Simulation summary

r2SCAN gives Mg5CaP4 (space group P-3m1) a B/G ratio of 1.74, a compressional wave velocity of 6.96 km s⁻¹, a transverse elastic wave velocity vt of 3.97 km s⁻¹, an average speed of sound of 4.42 km s⁻¹, a Debye temperature of 481 K and a minimum phonon thermal conductivity of 1.1 W m-1 K-1. r²SCAN and r²SCAN+rVV10 gives thallium bismuth sulfide (TlBiS2) (space group R-3m) an electronic dielectric constant of 13.0, an ionic dielectric constant of 72.1, a real part of the refractive index of 3.61, an optical birefringence of 0.083, a reflectance R (hν < Eg) of 0.320 and an electronic polarizability of 20.4 Å³ per formula unit. r²SCAN+rVV10 predicts that Bi3YBa3 (space group Cmce) has a density of 6.04 g/cm^3, a ΔE vs. competing phases of 64 meV/atom and an energy of cohesion of 3.76 eV/atom. r²SCAN+rVV10 predicts that tetragonal TiAl (101) on orthorhombic PtF4 (100) has a minimum distance across the interface d_min of 1.76 Å and an interfacial dipole of -5.72 eV. r²SCAN+rVV10 gives monolayer SnS on TiN(110) (remark: the sheet didn't stay whole) a rigid work of separation of 3.578 J/m^2, a contact work function of 3.046 eV and a vacuum level shift on adding the 2D layer of 1.935 eV. r2SCAN gives Sn5Sr3 (space group Cmcm) a heat of formation of -0.63 eV/atom. PBEsol gives Ru2MgGe2 (space group I4/mmm) a wavenumber of the lowest-lying optical phonon at the Brillouin zone centre (negative if imaginary) of 118.3 1/cm. SOGGA gives PSeBr (space group R3m) a theoretical minimum direct band gap of 0.934 eV. r²SCAN+U gives cobaltic sulfate (Co2(SO4)3) (space group R-3c) a V/N of 12.8 Å3/atom. r²SCAN+rVV10 shifted to the HSE06 gap predicts that C22H40N10O8 (space group P-1) has a refractive index for 589 nm light polarised at an angle of 37° to the b-axis of 1.59, a refractive index for 589 nm light polarised at an angle of 53° to the b-axis of 1.73 and a 589 nm refractive index for polarization 42° off the c-axis of 1.83. HSE06 predicts that wurtzite zinc telluride (space group P63mc) (under biaxial strain of -1.5% in the (11-20) plane) has a theoretical band gap of 2.25 eV. As measured, ZnTe (P63mc) has a band gap of 2.3 eV (nanostructure, micro-photoluminescence of single nanowires at room temperature). r2SCAN predicts that Ru4Ag3NaO12 (space group R-3m) has a density of 6.08 g/cm^3, a ΔE vs. competing phases of 48 meV/atom and an energy of cohesion of 4.35 eV/atom. r2SCAN predicts that Ti3Ru4Al (space group I4/mmm) has a magnitude of the Al quadrupole coupling constant of 0.618 MHz and a highest-frequency Al NQR line of 0.185 MHz. r2SCAN gives PtRhRuV (space group Pmmm) an orbital-resolved DOS at EF for V 3d (eV⁻¹ per V atom) of 0.48, an orbital-resolved DOS at EF for Ru 4d (eV⁻¹ per Ru atom) of 0.60, an orbital-resolved DOS at EF for Rh 4d (eV⁻¹ per Rh atom) of 0.44 and an orbital-resolved DOS at EF for Pt 5d (eV⁻¹ per Pt atom) of 0.24. r2SCAN gives Ga2Ca2O5 (space group Ima2) a centroid of the Ca-projected phonon DOS of 223 1/cm, a centroid of the Ga-projected phonon DOS of 242 1/cm and a centroid of the O-projected phonon DOS of 420 1/cm. PBEsol predicts that Sn5GeSi3C (space group Cm) (under 1 GPa pressure) has a near-Fermi-level density of states (DOS, window half-width ≈ 0.2 eV) of 0.066 states/eV per atom. r2SCAN predicts that Ga4ZnNi3Y2 (space group P-4m2) has an elastic modulus c11 of 159 GPa, an elastic modulus c12 of 76.5 GPa, an elastic modulus c13 of 98.4 GPa, an elastic modulus c33 of 157 GPa, an elastic modulus c44 of 47.0 GPa and an elastic modulus c66 of 35.2 GPa. LDA predicts that ordered Mg0.5Cd0.5O (space group P4/nmm) has an effective mass of electrons of 0.24 m0. PBEsol predicts that SnCsFBr2 (space group P21/m) (under 6 GPa pressure) (remark: doubtful: two programs disagree under PBEsol) has a wavenumber of the lowest-lying optical phonon at the Brillouin zone centre (negative if imaginary) of 48.27 1/cm. HSE06+D3 predicts that 1T-PtS2 (space group P-3m1) has a V/N of 18.5 Å3/atom. In experiments on PtS2 (P-3m1), the volume is 18.26 Å³/atom (diffraction). HSE06 gives SnTi2 (space group P63/mmc) (under biaxial strain of +3% in the (0001) plane) a wavenumber of the lowest-lying optical phonon at the Brillouin zone centre (negative if imaginary) of -77.12 1/cm. r2SCAN gives NiCo2 (space group C2/m) an orbital-resolved DOS at EF for Co 3d (eV⁻¹ per Co atom) of 0.78 and an orbital-resolved DOS at EF for Ni 3d (eV⁻¹ per Ni atom) of 0.68. r2SCAN gives Al3ZnY3 (space group C2/m) a Vzz at the Zn nucleus of 3.39 ×10²¹ V/m², an asymmetry parameter of the electric field gradient at Zn of 0.36, a magnitude of the Zn quadrupole coupling constant of 10.0 MHz and a highest-frequency Zn NQR line of 2.93 MHz. r2SCAN predicts that FeBiSe (space group Pbca) has a Fe–Se nearest-neighbor distance of 2.49 Å and a Bi–Fe nearest-neighbor distance of 2.83 Å.